Computed values

Q: What does r²SCAN+rVV10 give for Cs3Ba2US6 (C2/m)?
A: The shear modulus is 17.6 GPa, the Young's modulus is 45.0 GPa, the Poisson ratio is 0.28, the density is 4.55 g/cm³, the hydrostatic bulk modulus is 33.4 GPa and the universal anisotropy index is 0.57.

Q: What does GGA-PBEsol give for tetragonal Ir2CoNi (I-4m2, no. 119)?
A: The lowest optical phonon at the zone centre (negative if imaginary) is 155.8 cm⁻¹.

Task: estimate the r²SCAN+rVV10 result for a-(HfO2)0.59(ZrO2)0.41 (remark: a learned potential made the glass).
Answer: Cahill-Pohl minimum thermal conductivity at 300 K 0.97 W/(m K), Cahill-Pohl minimum thermal conductivity at high temperature 1.1 W/(m K), longitudinal speed of sound 5.20 km/s and transverse speed of sound 2.69 km/s

Task: estimate the HSE06 hybrid DFT result for tetragonal Sn5SSe3Te (I4mm, no. 107) (+2% uniaxial strain along [001]).
Answer: lattice constant a 4.270 Å, lattice constant c 31.30 Å, density 5.762 g/cm³, mean distance to the nearest neighbour 2.827 Å, shortest distance from Te to its first shell of neighbours 3.063 Å and longest distance from Te to its first shell of neighbours 3.456 Å

Task: estimate the r2SCAN meta-GGA result for Ba5In3Ga2Sn (P-6m2).
Answer: energy of formation -0.62 eV per atom

In the lab, unstrained Bi2Te2S (R-3m) shows a volume of 32.48 Å³/atom (diffraction).
Q: What does r²SCAN+rVV10 give for tetradymite Bi2Te2S (-2% uniaxial strain along [11-20])?
A: The volume is 31.6 Å³ per atom.

Q: What does r2SCAN meta-GGA give for orthorhombic Sr2Cu2Ga (Immm, no. 71)?
A: The permittivity at 633 nm (ε1) is -7.8 and the permittivity at 633 nm (ε2) is 12.

Q: What does WC give for a V_O^{0} center (site 2 of 4) in triclinic Ge3PO4F3 (P1, no. 1) (33-atom cell, from the pure elements) (remark: doubtful: it includes the strain energy of another functional's geometry)?
A: The defect formation energy is 3.77 eV.

Q: What does r²SCAN + SOC give for conduction electrons in rhombohedral V2Mo2O11 (R-3m, no. 166) (remark: The undoped crystal's own electrons and holes change the coefficient by 10 μV/K or more up to 10¹⁹ per cm³ at 900 K, and the second set's often at heavier doping and lower temperature too. Those values hang on the gap, and on giving electrons and holes the same relaxation time. r2SCAN usually makes a gap too narrow. HSE06 gives these bands a gap of 1.74 eV)?
A: The highest power factor over relaxation time (with a coefficient of at least 100 microvolt per K, 300 K) is 8.7 ×10¹⁰ W/(m K² s).

Task: estimate the r2SCAN meta-GGA result for VCuSb (P4/nmm) (remark: The state that began with all its spins parallel has lost its moments, and lies 77 meV per spin above this order in r2SCAN, which is far less than parallel spins do in the model. So its spins don't follow the model, and none of these values can be relied on).
Answer: Neel temperature 538 K, mean field temperature 978 K, Curie Weiss temperature -1070 K, magnon bandwidth 458 meV and fastest magnon speed 120 km/s

Q: What does GGA-PBEsol give for rhombohedral YFe3IrAs12 (R-3, no. 148)?
A: The shear modulus is 95 GPa and the Young's modulus is 232 GPa.

Task: estimate the r2SCAN meta-GGA result for monoclinic CaCu(SeO3)2 (C2/c, no. 15).
Answer: mean on site force constant (Ca) 91 N/m, mean on site force constant (Cu) 229 N/m, mean on site force constant (Se) 562 N/m and mean on site force constant (O) 231 N/m

Task: estimate the r²SCAN+rVV10 result for orthorhombic Cu3PTe4 (Pmn2_1, no. 31).
Answer: shear modulus 28 GPa and Young's modulus 72 GPa

Q: What does HSE06 + SOC give for triclinic Ge4Se3S (P-1, no. 2)?
A: The undoped conductivity over relaxation time (best conducting, 900 K) is 0.0035 ×10¹⁸ per Ω m s, the undoped conductivity over relaxation time (second, 900 K) is 0.0018 ×10¹⁸ per Ω m s and the undoped conductivity over relaxation time (third, 900 K) is 0.0014 ×10¹⁸ per Ω m s.

Task: estimate the r²SCAN+rVV10 result for trigonal CsKC8 (P-3m1, no. 164).
Answer: volume 21.0 Å³ per atom

Task: estimate the r²SCAN + SOC result for monoclinic CaC2 (C2/m, no. 12).
Answer: valence spin splitting 0.00 meV, valence spin splitting coefficient α 0.00 eV Å, conduction spin splitting 0.00 meV and conduction spin splitting coefficient α 0.00 eV Å

Task: estimate the r2SCAN meta-GGA result for Ta3Al2C (P4132).
Answer: plasma energy 2.2 eV, root mean square Fermi speed 0.31 ×10⁶ m/s, coupling weighted logarithmic mean phonon energy 20 meV, coupling weighted root mean square phonon energy 29 meV, lambda times mean square phonon energy 250 meV² and phonon energy below which half of lambda lies 18 meV

Task: estimate the MS-B86bl result for the (10-10) surface of Zr3Rh2AuAl3 (P-62m) (18.8 Å film).
Answer: work function 3.75 eV

In the lab, ZnS (phase not stated) shows a hole mass of 0.57 m_e (average weighted mass) and a Young's modulus of 74.5 GPa (CVD). In the lab, ZnS (β, F-43m) shows a shear modulus of 31.2 GPa.
Task: estimate the r2SCAN meta-GGA result for 9R-ZnS (R3m).
Answer: hole mass (harmonic mean over directions) 0.439 m_e, shear modulus (Hill average) 35.43 GPa, Young's modulus (Hill average) 92.37 GPa, elastic constant C11 129.2 GPa and elastic constant C12 58.80 GPa

Q: What does r²SCAN+U give for triclinic ZnV2O4 (P1, no. 1)?
A: The magnetisation is 0.16 T.

Q: What does r2SCAN meta-GGA give for GdS2 (P21/c) (remark: without LO-TO splitting)?
A: The top optical phonon is 402 cm⁻¹.

Q: What does r2SCAN meta-GGA give for a tetragonal YRh2Si2(001) slab (I4/mmm, no. 139) (outermost layer half a layer of Y, subsurface Si)?
A: The work function is 2.80 eV.

Q: What does r²SCAN+U give for monoclinic Ca5FeO6 (C2/m, no. 12)?
A: The rms displacement at 298 K (O, a) is 0.077 Å, the rms displacement at 298 K (O, b) is 0.080 Å and the rms displacement at 298 K (O, c) is 0.077 Å.

Task: estimate the r²SCAN+rVV10 result for orthorhombic AgBiNiTe3 (Pnma, no. 62).
Answer: nearest neighbours (Ni–Te) 2.50 Å, nearest neighbours (Ag–Te) 2.82 Å and nearest neighbours (Bi–Ni) 2.92 Å